* Ni₅SbTe₂ in #139: rev-vdW-DF2 N(E) within ~0.2 eV of EF 0.708 states/eV per atom
* hexagonal Pd₂Ge in #189, +1% isotropic strain within the (0001) plane: AM05 N(E) within ~0.2 eV of EF 0.247 states/eV per atom
* In₄Ga₃P₇ in #8, neutral Ga-site vacancy (site 2 of 3), 42-site supercell, all Δμ = 0 relative to the elemental phases: SOGGA11 (remark: doubtful: it includes the strain energy of another functional's geometry) E_f 4.11 eV
* Mg₂TeSe in #166: r²SCAN shifted to the HSE06 gap+SOC calculated E_onset − Eg 1.38 eV, optical absorption edge at 10 μm⁻¹ (direct transitions only) 3.68 eV, direct absorption coefficient at 589 nm 0.62 per μm, theoretical maximum power conversion efficiency of a 0.5 μm thick solar cell from direct absorption 5.6 %
* Ga2S3 in I41md, at 300 K: r²SCAN+rVV10 phonon frequency below which 50% of the heat is carried 36 cm⁻¹, phonon frequency below which 90% of the heat is carried 113 cm⁻¹
* 2H-tungsten(IV) sulfide, +0.75% [11-20] uniaxial strain: rev-vdW-DF2 volume per atom 18.1 Å³ per atom; vs observed: unstrained WS2 (P63/mmc): volume = 17.68 Å³/atom (diffraction)
* MgZnO2 in Pna21: r2SCAN energy above the ground-state hull 52 meV per atom, E_coh 4.47 eV per atom, mass per unit volume 4.28 g cm⁻³
* ScMoO₄ in #60: r²SCAN+U average on-site IFC (Sc) 202 N/m, average on-site IFC (Mo) 492 N/m, average on-site IFC (O) 205 N/m
* aluminium thiophosphate (AlPS₄) in #12: r²SCAN+rVV10 energy above the ground-state hull 7 meV per atom, E_coh 3.95 eV per atom, mass per unit volume 2.53 g cm⁻³
* Nb2CS2 in R-3m: r²SCAN+rVV10 (remark: metallic, and in good metals electrons carry most of the heat) B/G ratio 1.56, speed of sound (longitudinal) 5.05 km s⁻¹, speed of sound (transverse waves) 2.97 km s⁻¹, average sound velocity 3.29 km s⁻¹, ΘD 389 K, minimum lattice thermal conductivity 0.96 W m⁻¹ K⁻¹
* GeAsSe in Pnna, holes: r²SCAN+SOC 300 K Seebeck coefficient when doped to 1e+18 carriers per cubic centimeter 684 μV K⁻¹, 300 K Seebeck coefficient when doped to 1e+19 carriers per cubic centimeter 486 μV K⁻¹, 300 K Seebeck coefficient when doped to 1e+20 carriers per cubic centimeter 290 μV K⁻¹, 300 K Seebeck coefficient when doped to 1e+21 carriers per cubic centimeter 106 μV K⁻¹
* Ba₂YTe₃ in #12: r²SCAN+rVV10 Te 5p-band center vs. EF (occupied states) -3.70 eV
* strontium orthoborate (Sr₃(BO₃)₂) in #167: GW (G0W0 from r²SCAN) calculated Eg (direct) 7.41 eV, quasiparticle weight at the valence band maximum 0.80, Z_CBM 0.87, calculated band gap including spin-orbit coupling 7.38 eV, calculated Eg^dir (with SOC) 7.41 eV
* YH₂(111) deposited on cubic GaN(110), coincidence cell 2: r²SCAN+rVV10 minimum interfacial distance 1.73 angstrom, interfacial dipole energy -1.41 eV
* BaMgPt₂O₆ in #193: r2SCAN volume per atom 15.0 Å³ per atom
* Ca₃Co₄Ga₂ in #12: r2SCAN μ_0M_s 0.29 T, electron spin polarisation at εF 17 %